As measured, CaTaN2 (R-3m) has a formation enthalpy of -643.7 kJ/mol (powder, high-temperature oxide melt drop solution calorimetry). CaTaN<sub>2</sub> (space group R-3m, rhombohedral) was studied in r²SCAN+rVV10, where its ΔH<sub>f</sub> equals -1.51 eV per atom.

Within DFT (PBE), SiTe (silicon monotelluride) (space group R3m, rhombohedral) is found to have a ΔH<sub>f</sub> of 0.20 eV per atom.

As measured, PbSiO3 (phase not stated) has a formation enthalpy of -1145.7 kJ/mol (298 K). PbSiO<sub>3</sub> (lead(II) metasilicate) (space group P2<sub>1</sub>2<sub>1</sub>2<sub>1</sub>, orthorhombic) was studied in r2SCAN meta-GGA, where its ΔH<sub>f</sub> equals -2.35 eV per atom.

Within r2SCAN meta-GGA, LiMgPdPt (space group F-43m) is found to have a ΔH<sub>f</sub> of -0.67 eV per atom.

Within PET-OMat-S (machine-learned potential), Nb<sub>3</sub>Ag (space group Pm-3m, cubic) is found to have a ΔH<sub>f</sub> of 0.25 eV per atom.

Ba2Er2Se3S2 (space group Cmc21) was studied in DFT (PBE), where its ΔH<sub>f</sub> equals -1.99 eV per atom.

Within r2SCAN meta-GGA, ordered Ba<sub>0.5</sub>Sr<sub>0.5</sub>Pd<sub>2</sub>As<sub>2</sub> (space group Cmmm, orthorhombic) (remark: doubtful: it includes the strain energy of another functional's geometry) is found to have a ΔH<sub>f</sub> of -0.83 eV per atom.

Within r²SCAN+rVV10, NaMn<sub>2</sub>CrO<sub>6</sub> (space group Cm, monoclinic) is found to have a ΔH<sub>f</sub> of -2.19 eV per atom.

RbF<sub>3</sub> (space group R-3m, rhombohedral) was studied in r²SCAN+rVV10, where its ΔH<sub>f</sub> equals -1.62 eV per atom.

ordered LiBa<sub>0.75</sub>Ca<sub>0.25</sub>As (space group P6<sub>3</sub>/mmc, hexagonal) was studied in r2SCAN meta-GGA, where its ΔH<sub>f</sub> equals -1.16 eV per atom.

Within r2SCAN meta-GGA, La<sub>2</sub>Yb<sub>2</sub>Sb<sub>3</sub> (space group I-4, tetragonal) is found to have a ΔH<sub>f</sub> of -1.29 eV per atom.

Within r2SCAN meta-GGA, half-Heusler LiInSn (space group F-43m, cubic) is found to have a ΔH<sub>f</sub> of -0.27 eV per atom.

GaOF (space group Pmmn, orthorhombic) was studied in r²SCAN+rVV10, where its ΔH<sub>f</sub> equals -2.44 eV per atom.

Within r2SCAN meta-GGA, Zr3CuAl5 (space group P-3m1) is found to have a ΔH<sub>f</sub> of -0.59 eV per atom.

Within PET-OMat-S (machine-learned potential), NiVTe4 (space group P21/m) is found to have a ΔH<sub>f</sub> of -0.26 eV per atom.

Within vdW-DF3-opt2, PdSeS (space group Pc, monoclinic) is found to have a ΔH<sub>f</sub> of -0.28 eV per atom.

Within r2SCAN meta-GGA, SrCuBi (space group P6<sub>3</sub>/mmc, hexagonal) is found to have a ΔH<sub>f</sub> of -0.64 eV per atom.

Cr3Si-type Nb<sub>3</sub>Sb was studied in r2SCAN meta-GGA, where its ΔH<sub>f</sub> equals -0.36 eV per atom.

Measurements on Hg3N2 (phase not stated) find a formation enthalpy of 16 kJ/mol (298 K). Within r²SCAN+D4, Hg<sub>3</sub>N<sub>2</sub> (trimercury dinitride) (space group R-3m, rhombohedral) is found to have a ΔH<sub>f</sub> of 0.81 eV per atom.

tetragonal Rb2HgSnTe4 (space group I-42m, #121) was studied in r²SCAN+rVV10, where its ΔH<sub>f</sub> equals -0.70 eV per atom.

Experimentally, CdSiO3 (phase not stated) has a formation enthalpy of -284.5 kcal/mol (298 K). Within r2SCAN meta-GGA, CdSiO<sub>3</sub> (cadmium metasilicate) (space group R-3, rhombohedral) is found to have a ΔH<sub>f</sub> of -2.21 eV per atom.

Within r2SCAN meta-GGA, TaAs (tantalum monoarsenide) (space group I4<sub>1</sub>md, tetragonal) is found to have a ΔH<sub>f</sub> of -0.64 eV per atom.

Within r2SCAN meta-GGA, Cs2KCoH6 (space group Fm-3m) is found to have a ΔH<sub>f</sub> of -0.27 eV per atom.

ordered In<sub>0.5</sub>Ga<sub>0.5</sub>N (space group P3m1, trigonal) was studied in rSCAN (remark: doubtful: it includes the strain energy of another functional's geometry), where its ΔH<sub>f</sub> equals -0.28 eV per atom.

TmMg3TlPb3 (space group R-3m) was studied in r2SCAN meta-GGA, where its ΔH<sub>f</sub> equals -0.19 eV per atom.

Within r2SCAN meta-GGA, GdPtIn2 (space group Cmcm) is found to have a ΔH<sub>f</sub> of -0.86 eV per atom.

Rb<sub>2</sub>Ba<sub>2</sub>Sr<sub>2</sub>W<sub>2</sub>O<sub>11</sub> (space group C2, monoclinic) was studied in r2SCAN meta-GGA, where its ΔH<sub>f</sub> equals -2.74 eV per atom.

TlSr<sub>2</sub>SbO<sub>6</sub> (space group P2<sub>1</sub>/c, monoclinic) was studied in r2SCAN meta-GGA, where its ΔH<sub>f</sub> equals -2.13 eV per atom.

Within r²SCANh, CsBiTh2O6 (space group Fm-3m) is found to have a ΔH<sub>f</sub> of -2.47 eV per atom.

KSi<sub>4</sub>(SeH)<sub>3</sub>Se<sub>7</sub> (space group R3, rhombohedral) was studied in r²SCAN+rVV10, where its ΔH<sub>f</sub> equals -0.46 eV per atom.

Within r²SCAN+U, LiCoCrO4 (space group Imma) is found to have a ΔH<sub>f</sub> of -1.80 eV per atom.

Na<sub>2</sub>In (space group I4/mcm, tetragonal) was studied in optB88-vdW, where its ΔH<sub>f</sub> equals -0.12 eV per atom.